Simulation summary

According to r2SCAN meta-GGA, PdSi2 (Fm-3m) has a formation energy of -0.1 eV/atom.

According to r2SCAN+rVV10, monoclinic C16H32N2O9 (C2) has a formation energy of -0.4 eV/atom.

According to rev-vdW-DF2, triclinic C3H3N7S3 (P-1) has a formation energy of 0.2 eV/atom.

At the r2SCAN+rVV10 level, In2F3 (P21/c) shows a formation energy of -2.2 eV/atom.

At the r2SCAN meta-GGA level, orthorhombic BaS4Zr2 (Cmcm) shows a formation energy of -2.0 eV/atom.

At the r2SCAN meta-GGA level, tetragonal Al4Ga5 (I4/mmm) shows a formation energy of 0.1 eV/atom.

According to r2SCAN+rVV10, rhombohedral AgLiRh2Sn2Zr2 (R3m) has a formation energy of -0.7 eV/atom.

According to r2SCAN meta-GGA, orthorhombic ordered SrSn1.5Ge0.5 (Pmm2) has a formation energy of -0.5 eV/atom.

At the r2SCAN meta-GGA level, ScHfPdAu (F-43m) shows a formation energy of -0.7 eV/atom.

At the r2SCAN meta-GGA level, Na5AgSi2S7 (C2/c) shows a formation energy of -1.1 eV/atom.

According to r2SCAN+rVV10, orthorhombic AlGaSe3 (Cmc21) has a formation energy of -0.8 eV/atom.

At the DFT (PBEsol) level, La2FeHgO6 (R-3) (remark: doubtful) shows a formation energy of -2.2 eV/atom.

According to r2SCAN meta-GGA, hexagonal Ga3La10Te3 (P-62m) has a formation energy of -0.9 eV/atom.

At the OFR2 level, c-Zr3N4 (I-43d) shows a formation energy of -1.8 eV/atom.

At the r2SCAN+D3(BJ) level, trigonal Hf2Se3Te3Ti (P3m1) shows a formation energy of -1.2 eV/atom.

At the mBEEF level, monoclinic AsGa3In3Sb5 (Pm) (remark: doubtful: it includes the strain energy of another functional's geometry) shows a formation energy of -0.1 eV/atom.

According to DFT (PBEsol), trigonal As2Cu2EuSr (P-3m1) has a formation energy of -0.9 eV/atom.

According to r2SCAN meta-GGA, cubic CInZr3 (Pm-3m) has a formation energy of -0.6 eV/atom.

According to PET-OMat-S (machine-learned potential), hexagonal BiCsGe (P63mc) has a formation energy of -0.1 eV/atom.

At the r2SCAN+U level, trigonal Bi2FeO6 (P321) shows a formation energy of -1.2 eV/atom.

According to r2SCAN+U, orthorhombic CoF3Rb (Cmcm) has a formation energy of -2.7 eV/atom.

At the r2SCAN+rVV10 level, Rb2CuAs (Cmcm) shows a formation energy of -0.4 eV/atom.

According to r2SCAN+rVV10, monoclinic B2Li2Se5 (C2/c) has a formation energy of -0.6 eV/atom.

According to r2SCAN meta-GGA, Li2CdPb (Fm-3m) has a formation energy of -0.3 eV/atom.

According to DFT (PBEsol), orthorhombic FeGe2Lu (Cmcm) has a formation energy of -0.5 eV/atom.

According to PET-OMat-S (machine-learned potential), MgPdNiIn (F-43m) has a formation energy of -0.4 eV/atom.

According to r2SCAN meta-GGA, BaPdIn6 (P4/mmm) has a formation energy of -0.5 eV/atom.

At the r2SCAN+rVV10 level, tetragonal I2K2Rb2S (I4/mmm) shows a formation energy of -1.4 eV/atom.

At the DFT (PBEsol) level, Cd2MgS2Se (Imm2) shows a formation energy of -0.8 eV/atom.

According to B3LYP, Heusler Co2GaTi has a formation energy of -0.5 eV/atom. Measurements on it find a formation enthalpy of -216.8 kJ/mol (powder, 298 K, high-temperature direct synthesis calorimetry).

According to r2SCAN+rVV10, triclinic Br6Se8Ta3 (P-1) has a formation energy of -0.8 eV/atom.

At the DFT (PBEsol) level, monoclinic Co10NbTi (C2/m) shows a formation energy of -0.1 eV/atom.